Calculated properties

When orthorhombic BaBiP [Cmcm] is calculated with r2SCAN+rVV10, the states at Fermi level with spin-orbit coupling is 0.42 per eV per atom.

We ran hybrid DFT (HSE06) on the (010) face of orthorhombic Ag2MgGeS4 [Pmn2_1] (terminated by Ag2S2 over GeS, from the bulk band edges) and found that its surface ionization energy is 6.20 eV.

When monoclinic Na2SnCl4F2 [C2/m] is calculated with DFT (LDA) (remark: doubtful: it includes the strain energy of another functional's geometry), the formation energy is -1.92 eV per atom.

We ran mBEEF on a neutral missing Pd atom (VPd) in trigonal ScPd2AgGa2 [P-3m1] (36-atom cell) and found that its density of states within about 0.4 eV of the Fermi level is 0.431 states/eV per atom.

When ruthenium aluminide (110) grown on titanium carbide (100), lattice match 2 is calculated with r2SCAN+rVV10, the work of separation is 3.51 J/m², the shortest distance across is 2.14 Å and the contact potential is 0.182 eV.

When trigonal Pt9MgAl2 [P-3m1] (on the lattice of Pt9Al2Ga) is calculated with DFT (r2SCAN), the lowest optical phonon at the zone centre (negative if imaginary) is 33.98 cm⁻¹.

When CaHf(BO3)2 [R-3] is calculated with DFT (r2SCAN), the rms displacement along one axis at 298 K (Ca) is 0.084 Å, the rms displacement along one axis at 298 K (Hf) is 0.066 Å, the rms displacement along one axis at 298 K (B) is 0.074 Å and the rms displacement along one axis at 298 K (O) is 0.086 Å.

We ran r2SCAN+rVV10 on hexagonal VS [P6_3/mmc] and found that its formation energy is -1.34 eV per atom. Experimentally, it has a formation enthalpy of -188 kJ/mol (B8, 298 K).

When trigonal LaHfSbO6 [P-31c] is calculated with DFT (r2SCAN), the electron mass (in the ab plane) is 0.55 m_e and the electron mass (along c) is 1.6 m_e.

We ran r2SCAN+rVV10 on Pnma ZrPtGe(001) on Pm-3m BaMoO3(100) and found that its work of separation is 2.20 J/m², its shortest distance across is 2.09 Å and its contact potential is 0.78 eV.

When the 119Sn Mössbauer effect in orthorhombic Tl2CuSnBr5 [Cmc2_1] is calculated with r2SCAN+rVV10, the isomer shift against CaSnO3 or SnO2 (Sn) is 4.06 mm/s, the quadrupole splitting (Sn) is 0.55 mm/s, the field gradient Vzz (Sn) is -6.58 ×10²¹ V/m² and the field gradient's asymmetry (Sn) is 0.18.

We ran r2SCAN+rVV10 on the (010) face of monoclinic Ba2Al2S5 [C2/c] (terminated by S over 2 S) and found that its outer atoms move out from slab middle (S) is 0.08 Å.

When Sn3Te4 [R-3m] (-0.75% biaxial strain in the (0001) plane) is calculated with r2SCAN+rVV10, the density of states within about 0.2 eV of the Fermi level is 0.194 states/eV per atom, the energy relative to the unstrained cell is 1.023 meV/atom and the mean in-plane stress, positive in tension is -0.661 GPa.

When orthorhombic Sc11Cu4In9 [Cmmm] is calculated with DFT (r2SCAN), the mean Bader basin volume (Sc) is 12.7 Å³, the mean Bader basin volume (Cu) is 21.4 Å³ and the mean Bader basin volume (In) is 29.5 Å³.

We ran DFT (r2SCAN) on triclinic Ba6Mg11F34 [P-1] (at 300 K) and found that its cubic forces at classical thermal displacements percent of harmonic is 18, its four phonon percent of heat carrying phonons scattering is 9 and its tunnelling percent of conductivity is 40.

We ran DFT (r2SCAN) on tetragonal La2NiAl10 [I4/mmm] and found that its mean Bader charge (La) is 1.33 e and its mean Bader charge (Ni) is -2.87 e.

We ran hybrid DFT (HSE06) on trigonal MgUI6 [P-31m] and found that its calculated band gap is 2.42 eV.

When tetragonal Eu3Co2In15 [P4/mbm] is calculated with DFT (r2SCAN), the volume is 23.8 Å³ per atom. In experiments on it, the volume is 24.03 Å³/atom (293 K, diffraction).

We ran optB88-vdW on orthorhombic Dy4GaSbS9 [Aea2] and found that its formation energy is -1.70 eV per atom.

When orthorhombic La2Ni5Cu5 [Pmmm] is calculated with DFT (r2SCAN), the resistivity times mean free path along worst axis is 19.3 ×10⁻¹⁶ Ω m².

We ran DFT (r2SCAN) on orthorhombic PdIrVS4 [Imma] and found that its plasma frequency is 2.03 eV, its rms Fermi velocity is 2.26 ×10⁵ m/s, its resistivity times mean free path is 29.2 ×10⁻¹⁶ Ω m², its lowest plasma frequency is 1.54 eV, its highest plasma frequency is 2.28 eV and its resistivity times mean free path along best axis is 23.5 ×10⁻¹⁶ Ω m².

When Y3As2S [Immm] is calculated with DFT (r2SCAN), the electron phonon coupling lambda is 0.23, the three lowest branches share of lambda is 11 %, the superconducting temperature is 0.00 K, the superconducting temperature anisotropic is 0.00 K, the Sommerfeld coefficient with phonon enhancement is 4.2 mJ/(K² mol of formula units) and the states of both spins at Fermi level is 0.24 per eV per atom.

We ran DFT (r2SCAN) on orthorhombic YbPtAl [Pnma] and found that its plasma frequency is 3.09 eV, its rms Fermi velocity is 2.74 ×10⁵ m/s, its resistivity times mean free path is 15.5 ×10⁻¹⁶ Ω m², its lowest plasma frequency is 1.98 eV, its highest plasma frequency is 3.83 eV and its resistivity times mean free path along best axis is 9.79 ×10⁻¹⁶ Ω m².

When monoclinic Cr6C5 [C2/m] is calculated with SevenNet-l3i5 (machine-learned potential), the lowest optical phonon at the zone centre (negative if imaginary) is 89.29 cm⁻¹.

We ran Boltzmann equation in r2SCAN+U, with F's mass set to 107.9 on monoclinic Ag3F8 [P2_1/c] (temperature: 300, mass of: F, mass: 107.9) and found that its mean width of the phonons, as a share of their frequency, at 300 K by the Boltzmann equation in r2SCAN+U, with one element's mass changed is 3.49 %, its share of the lattice thermal conductivity that is tunnelling between modes at 300 K by the Boltzmann equation in r2SCAN+U, with one element's mass changed is 24.66 %, its share of the heat-carrying phonons' scattering that is by four-phonon collisions at 300 K by the Boltzmann equation in r2SCAN+U, with one element's mass changed is 20.1 % and its free path beyond which half of the heat is carried at 300 K by the Boltzmann equation in r2SCAN+U, with one element's mass changed is 4.3 nm.

We ran spin-polarised G0W0@HSE06 (with r2SCAN+U's spin-orbit coupling added) on rhombohedral Ni3Fe2GeO8 [R-3m] (start: HSE06) and found that its band gap by G0W0 from HSE06 with spin-orbit coupling is 3.72 eV and its splitting of the conduction edge between the spins by G0W0 from HSE06 with spin-orbit coupling is 0.49 eV.

When monoclinic ordered MgSiP1.5As0.5 [C2] is calculated with DFT (r2SCAN) (remark: without LO-TO splitting), the highest zone-center phonon frequency is 475 cm⁻¹.

When tetragonal ordered Cs0.25K0.25Rb0.5MgP [I4mm] is calculated with r2SCAN+D3(BJ)-ATM, the static dielectric constant is 10.1.

We ran r2SCAN+rVV10 on orthorhombic Cs2OsO4 [Cmcm] and found that its nearest neighbours (Os–O) is 1.78 Å and its nearest neighbours (Cs–O) is 3.00 Å.

We ran hybrid DFT (HSE06) on tetragonal Mg2Bi [I4/mmm] and found that its calculated band gap with spin-orbit coupling is 0.00 eV.

We ran hybrid DFT (HSE06) on Heusler VNi2Sn (remark: without LO-TO splitting) and found that its highest zone-center phonon frequency is 224 cm⁻¹.

When Si7GeSn6 [Imm2] is calculated with DFT (r2SCAN), the volume is 26.2 Å³ per atom.